At the r²SCAN+rVV10 level, Li₂TlAlS₄ [I4̄2m] shows a formation energy of -1.11 eV/atom.
At the HSE06 hybrid DFT level, Si₄O₅(PO₄)₂ [P1̄] shows a computed band gap of 7.44 eV.
According to optB88-vdW, Cu₂PBr [P6̄m2] (P = 6 GPa) has a volume of 19.0 Å³/atom.
At the r2SCAN meta-GGA level, hexagonal zinc sulfide (biaxial ε∥ = -2%, (0001) plane) shows a volume of 19.0 Å³/atom. When unstrained ZnS (P63mc) is measured, the volume is 19.81 Å³/atom (diffraction).
According to r2SCAN meta-GGA, Zr₂CoH₅ [P4/ncc] has a largest atomic moment of 1.06 μB, a magnetisation of 0.22 T, a size of the spin polarisation at Fermi level of 10 % and a lead of parallel spins over the best other order of 26 meV per magnetic atom.
At the r2SCAN meta-GGA level, alpha-titanium shows an elastic constant C13 of 76.36 GPa, an elastic constant C33 of 198.6 GPa, an elastic constant C44 of 51.90 GPa, a Drude plasma energy (mean over directions) of 3.915 eV, a Drude plasma energy (in the basal plane) of 3.851 eV and a Drude plasma energy (along c) of 4.040 eV. Experiment gives Ti (P63/mmc) a C13 of 69 GPa (hcp alpha, single crystal, ultrasonic), a C33 of 180.7 GPa (α, hexagonal close-packed, single crystal, 298 K, adiabatic), a C44 of 46.7 GPa (hexagonal, single crystal, 293 K) and a plasma energy of 2.52 eV (Drude fit by eye to infrared optical constants).
At the DD-r²SCANH with spin-orbit coupling level, AgCd₂AlTe₄ [I4̄2m] shows an excess of the least direct gap over the band gap by DD-r2SCANH of 0.00 eV.
At the GGA-PBE level, CdHgTe2 [P3m1] (+2.4% uniaxial strain along [1-100]) shows a mean transverse strain of -0.783 %.
According to GGA-PBEsol, AgMo3 [Pm-3m] has a volume of 15.4 Å³/atom.
At the an independent-particle absorption spectrum (r²SCAN, shifted to HSE06's gap) level, Tl₃BSe₃ [P2₁/m] (gap: HSE06, wavelength: 589, thickness: 500) shows a computed height of the onset of absorption above the band gap of 0.60 eV, a refractive index at 589 nm of 3.39 and a birefringence at 589 nm of 0.537.
At the r2SCAN meta-GGA level, Lu₂MnPd₂ [P4/mbm] shows a volume of 20.2 Å³/atom.
According to r²SCAN+rVV10, CuFeBr₄ [P4̄2c] has a density of 4.40 g/cm³, an energy above competing phases of -26 meV/atom and a cohesive energy of 3.09 eV/atom.
According to PBE+D3(BJ), a free-standing 2D crystal of 4Hc-tantalum diselenide (layer number N = 1) has a cleavage energy of 0.58 J/m2.
According to GGA-PBE, CsMnO4 [I41/amd] has a density of 3.36 g/cm³, an energy above competing phases of 5 meV/atom and a cohesive energy of 4.44 eV/atom. When CsMnO4 (Pnma) is measured, the density is 3.6 g/cm³.
At the GGA-PBE level, wolframite-type GaTaO4 [P2/c] shows a volume of 11.0 Å³/atom.
According to vdW-DF-cx, Mg₂TeBr₂ [R3̄m] has a computed excess of a free layer's least direct gap over its band gap of 0.46 eV, a depth of a free layer's highest filled level below the vacuum's of 5.17 eV, a step in the vacuum level across a free layer of 0.00 eV, a computed excess of a free layer's band gap over the crystal's of 0.10 eV and a net moment of a free layer of 0 μB per nm².
According to r2SCAN meta-GGA, RbCu₃PdO₆ [P3̄m1] (remark: the magnetic order is undecided) has a largest atomic moment of 0.43 μB, a magnetisation of 0.12 T, a size of the spin polarisation at Fermi level of 100 % and a lead of parallel spins over the best other order of 0.0 meV per magnetic atom.
According to r²SCAN+rVV10, Au₂InGa₂Sn [R3m] has a density of 9.97 g/cm³, a cohesive energy of 3.48 eV/atom and a states at Fermi level of 0.33 per eV per atom.
At the r2SCAN meta-GGA level, Ra₃Pd₂AgHg₃ [P6̄2m] shows a formation energy of -0.45 eV/atom.
At the PET-OMAD-S (machine-learned potential) level, SrMg₂Sb₂ [P3̄m1] shows an elastic constant C44 of 29.02 GPa, a Poisson's ratio (Hill average) of 0.229, a longitudinal speed of sound in a polycrystal of 4.112 km/s, a transverse speed of sound in a polycrystal of 2.439 km/s and an elastic Debye temperature of 260.2 K.
At the rev-vdW-DF2 level, PdAu₂TiO₆ [C2/m] shows a volume of 13.8 Å³/atom.
At the PET-MAD-S 1.6 (machine-learned potential) level, hexagonal Na3P [P63/mmc] (+1% biaxial strain in the (0001) plane) shows a lowest optical phonon at the zone centre (negative if imaginary) of -34.30 cm⁻¹.
At the rev-vdW-DF2 level, a (010)-oriented surface of ordered Sn₀.₅Si₀.₅O₂ [Cmmm] (16.1-Å-thick slab) shows a surface electron affinity of 5.76 eV.
According to r²SCAN+rVV10, AgMgInI6 [R3] has a density of 5.29 g/cm³, an energy above competing phases of -1 meV/atom and a cohesive energy of 2.54 eV/atom.
According to r2SCAN meta-GGA, Fe₃GaAs [P6̄m2] has a density of 7.42 g/cm³, a cohesive energy of 4.01 eV/atom and a states at Fermi level of 0.498 per eV per atom.
According to r2SCAN meta-GGA, strontium-intercalated graphite (SrC₆) has a formation energy of -0.08 eV/atom.
At the r2SCAN meta-GGA level, CsAu₃Se₂ [P3̄m1] shows a formation energy of -0.54 eV/atom.
According to r2SCAN meta-GGA, niobium tin carbide MAX phase [P6₃/mmc] has a density of 8.25 g/cm³, an energy above competing phases of -34 meV/atom, a cohesive energy of 6.42 eV/atom and a states at Fermi level of 0.41 per eV per atom. Experiment gives it a density of 8.4 g/cm³ (theoretical density from lattice parameters).
At the GLLB-SC level, periclase (magnesium oxide) shows a hole mass (harmonic mean over directions) of 1.065 m_e.
At the PBE+D3 level, the (11-20) surface of Ga2NAs [R3m] (5.5 Å film) shows a surface energy of 0.61 J/m2.
At the r2SCAN meta-GGA level, HfNbCN [P3m1] shows a volume of 11.5 Å³/atom.
At the r2SCAN meta-GGA level, Tl(CN)₂ [I4₁/a] shows a net magnetic moment of 0.00 μB/atom.